First-principles data

BaIn2O4 (space group P2/c) by HSE -> calculated bandgap 3.7 eV; vs measured: BaIn2O4 (monoclinic, P21/c): band gap 2.8 eV (powder, diffuse reflectance)